a learned potential, quasi-harmonic to first order, at constant pressure, on a structure that the potential relaxed and DFT didn't predicts that MgNi2Sn in Fm-3m has a heat capacity at constant pressure at 300 K by a learned potential of 96.4 J/(mol K).

a learned potential, quasi-harmonic to first order, at constant pressure, without any electrons' part, on a structure that the potential relaxed and DFT didn't predicts that Tc2ZnSi3 in Amm2, orthorhombic has a heat capacity at constant pressure at 300 K by a learned potential of 130.8 J/(mol K).

a learned potential, quasi-harmonic to first order, at constant pressure, without any electrons' part, on a structure that the potential relaxed and DFT didn't predicts that LiBeTiF7 in R3 has a heat capacity at constant pressure at 300 K by a learned potential of 190 J/(mol K).

Measurements on SnO2 (P42/mnm) find a heat capacity of 52.59 J/(mol K) (298.15 K, evaluated compilation). a learned potential, quasi-harmonic to first order, at constant pressure, without any electrons' part, on a structure that the potential relaxed and DFT didn't predicts that SnO2 in Pbcn has a heat capacity at constant pressure at 300 K by a learned potential of 54.6 J/(mol K).